Crystal  Symmetry  Case  Method  Remark  Result  lab value
rhombohedral Au₄CuGeZn₂  R-3m, rhombohedral  -  r2SCAN meta-GGA  -  unscreened plasma energy of free electrons 7.20 eV; least unscreened plasma energy over polarisations 7.06 eV; lowest plasmon 11.94 eV; plasmonic quality −ε1/ε2 at 633 nm 0.78; sunlight absorbed by an opaque piece 25 %; daylight through a 10 nm film 19 %  -
tetragonal AlGa₃P₄  I-42m, tetragonal  -  r2SCAN meta-GGA  signs depend on the cell's orientation  electrons' part of the Pockels coefficient (r63) 1.76 pm/V; electrons' part of the Pockels coefficient (r41) 1.76 pm/V  -
SrSnS2  Cm  -  r2SCAN+SOC  The undoped crystal's own electrons and holes change the coefficient by 10 μV/K or more up to 10¹⁸ per cm³ at 900 K, and the second set's often at heavier doping and lower temperature too. Those values hang on the gap, and on giving electrons and holes the same relaxation time. r2SCAN usually makes a gap too narrow. HSE06 gives these bands a gap of 0.82 eV  undoped Seebeck coefficient (third, 300 K) 339 μV/K; undoped Seebeck coefficient (third, 600 K) 208 μV/K; undoped Seebeck coefficient (third, 900 K) 150 μV/K  -
Rb2SnI6  Fm-3m  -  r2SCAN+rVV10  -  mean Bader charge (Rb) 0.87 e; mean Bader charge (Sn) 1.34 e; mean Bader charge (I) -0.51 e  -
monoclinic As₄Ga₂Sr₃  C2/c, monoclinic  positive charge carriers (holes)  HSE06+SOC  -  highest power factor over relaxation time (300 K) 2.6 ×10¹⁰ W/(m K² s); highest power factor over relaxation time (600 K) 7.0 ×10¹⁰ W/(m K² s); highest power factor over relaxation time (900 K) 13 ×10¹⁰ W/(m K² s)  -
trigonal Ac₃AlCu₂O₉  P-3m1, trigonal  -  r2SCAN meta-GGA  -  volume 11.9 Å³/atom  -
Sc₀.₉Ti₀.₁O₁.₅₅/4H-SiC  -  -  r2SCAN with hybrid band edges  a learned potential made the glass; this method failed a lab check: barrier for electrons  electron barrier 0.515 eV  -
orthorhombic Al₄BaO₇  Pmn2₁, orthorhombic  chlorine incorporated on the oxygen sublattice (Cl_O), on the 4b lattice site at 0.13, 0.73, 0.83  HSE06 hybrid DFT  -  transition level above valence band (+1/-1) 5.61 eV; transition level below conduction band (+1/-1) 0.45 eV  -
rhombohedral As₃Te₄  R-3m, rhombohedral  (10-17) slab  r2SCAN+rVV10  -  work function 4.49 eV  -
triclinic Ag₂BaGeSe₃Te  P1, triclinic  -  r2SCAN+rVV10  -  shear modulus 14.5 GPa; Young's modulus 38.2 GPa; Poisson ratio 0.32; density 5.93 g/cm³; hydrostatic bulk modulus 31.7 GPa; universal anisotropy index 0.94  -
orthorhombic Ba₅P₄  Cmce, orthorhombic  -  r2SCAN+rVV10 shifted to the HSE06 gap  -  refractive index at 589 nm (along a) 3.79; refractive index at 589 nm (along b) 3.64; refractive index at 589 nm (along c) 3.89  -
monoclinic GeIn₂S₄Sn  P2/m, monoclinic  -  r2SCAN meta-GGA  -  lowest optical phonon at the zone centre (negative if imaginary) -44.45 cm⁻¹  -
trigonal Ca₅O₁₅Ta₄  P-3c1, trigonal  -  r2SCAN meta-GGA  -  vibrational free energy (50 K) 64 meV/atom; vibrational free energy (100 K) 63 meV/atom; vibrational free energy (200 K) 53 meV/atom; vibrational free energy (298 K) 36 meV/atom; vibrational free energy (600 K) -53 meV/atom; vibrational free energy (1000 K) -227 meV/atom  -
Y2HfO5  Cmcm  at 300 K  r2SCAN meta-GGA  -  median free path (heat carriers) 55 nm; median speed (heat carriers) 3.0 km/s; median lifetime (heat carriers) 16 ps  -
monoclinic HgMg₄S₄Te  Cm, monoclinic  -  MACE-MPA-0 (machine-learned potential)  -  energy of formation -1.08 eV/atom  -
orthorhombic BeTe₂Zn  Pmn2₁, orthorhombic  positive charge carriers (holes)  r2SCAN+SOC  -  Seebeck coefficient at 600 K (doping 1e+18 per cm³) 534 μV/K; Seebeck coefficient at 600 K (doping 1e+19 per cm³) 340 μV/K; Seebeck coefficient at 600 K (doping 1e+20 per cm³) 170 μV/K; Seebeck coefficient at 600 K (doping 1e+21 per cm³) 52 μV/K  -
tetragonal FeGa₅  I4/mcm, tetragonal  -  r2SCAN meta-GGA  -  elastic constant (C11) 145 GPa; elastic constant (C12) 40.2 GPa; elastic constant (C13) 50.6 GPa; elastic constant (C33) 172 GPa; elastic constant (C44) 30.3 GPa; elastic constant (C66) 51.4 GPa  -
Tm2GeTe  R-3m  -  r2SCAN+rVV10  4f moments left out  net moment 0.00 μB/atom  -
cubic EuNaTl₂  Fm-3m, cubic  -  r2SCAN meta-GGA  -  states at Fermi level with spin-orbit coupling 0.66 per eV per atom  -
B3 BeSe  -  temperature: 300  DFT (PBEsol)  -  lattice thermal conductivity in its best direction at 300 K by the Boltzmann equation in PBEsol 110.18 W/(m K); mean lattice thermal conductivity with one isotope of each element at 300 K by the Boltzmann equation in PBEsol 266.29 W/(m K); share of the heat-carrying phonons' scattering that is by four-phonon collisions at 300 K by the Boltzmann equation in PBEsol 9.3 %; free path beyond which half of the heat is carried at 300 K by the Boltzmann equation in PBEsol 151.9 nm; lattice thermal conductivity along a at 300 K by the Boltzmann equation in PBEsol 110.18 W/(m K); lattice thermal conductivity along b at 300 K by the Boltzmann equation in PBEsol 110.18 W/(m K)  -
LaCmO2Cl2  P4mm  -  r2SCAN meta-GGA  -  sizes of spin moments (with spin-orbit coupling, Cm) 6.22 μB  -
K2Sb2(SO4)F6  P21/c  -  r2SCAN meta-GGA  -  electron mass (at 24° from [101]) 2.2 m_e; electron mass (along b) 3.0 m_e; electron mass (at 16° from [10−1]) 45 m_e  -
amorphous tantalum titanium germanium niobium oxide (Ti/(Ta+Ti+Ge+Nb) = 0.22, Ge/(Ta+Ti+Ge+Nb) = 0.2, Nb/(Ta+Ti+Ge+Nb) = 0.08)  -  -  r2SCAN+rVV10  a learned potential made the glass  mean Born charge (Ge) 3.96 e; mean Born charge (Nb) 6.14 e; mean Born charge (O) -2.35 e; mean Born charge (Ta) 6.13 e; mean Born charge (Ti) 4.86 e  -
Mg3TcN4  Pmn21  -  r2SCAN meta-GGA  -  electrons per atom (filled shells, Tc 4d) 4.7; band centre from the Fermi level (filled shells, Tc 4d) -5.90 eV; electrons per atom (filled shells, N 2p) 4.5; band centre from the Fermi level (filled shells, N 2p) -4.41 eV  -
orthorhombic FeNiO₁₂Ta₄  Cmmm, orthorhombic  -  r2SCAN+U  -  mean Bader charge (Ni) 1.40 e; mean Bader charge (Fe) 1.54 e; mean Bader charge (Ta) 3.06 e; mean Bader charge (O) -1.27 e  -
rhombohedral EuRbS₂  R-3m, rhombohedral  (10-14) slab  r2SCAN meta-GGA  -  surface energy 0.36 J/m2  -
ZnO  F-43m  temperature: 300  Boltzmann equation in the hybrid HSE06  -  mean lattice thermal conductivity at 300 K by the Boltzmann equation in HSE06 59.47 W/(m K); lattice thermal conductivity in its worst direction at 300 K by the Boltzmann equation in HSE06 59.47 W/(m K); ratio of the best direction's lattice thermal conductivity to the worst's at 300 K by the Boltzmann equation in HSE06 1.00; mean width of the phonons, as a share of their frequency, at 300 K by the Boltzmann equation in HSE06 0.82 %; share of the lattice thermal conductivity that is tunnelling between modes at 300 K by the Boltzmann equation in HSE06 0.66 %  ZnO (P63mc): thermal conductivity 54 W/(m K) (300 K, handbook value)
rhombohedral AgCuPdPt  R3m, rhombohedral  -  r2SCAN meta-GGA  -  states at Fermi level with spin-orbit coupling 0.42 per eV per atom  -
tetragonal Al₂FeMn  P4/mmm, tetragonal  -  r2SCAN meta-GGA  doubtful: it relaxed to a cell whose proportions differ from the given one's by over 8%  lowest optical phonon at the zone centre (negative if imaginary) 179.9 cm⁻¹  -
Sb12SiO20  I-4  (110) surface  r2SCAN meta-GGA  -  surface ionization energy 5.45 eV  -
orthorhombic BiNiO₃  -  -  PBEsol+DMFT  doubtful: the result may owe much to the strain of another method's geometry  largest lasting moment of a d shell in the paramagnet 0.649 μB; largest instantaneous moment of a d shell 1.389 μB; mass enhancement of the quasiparticles 2.602  -
monoclinic CdO₆Pb₂U  P2₁/c, monoclinic  -  r2SCAN meta-GGA  -  electron Frohlich coupling 11.6; mean longitudinal polar phonon 42 meV  -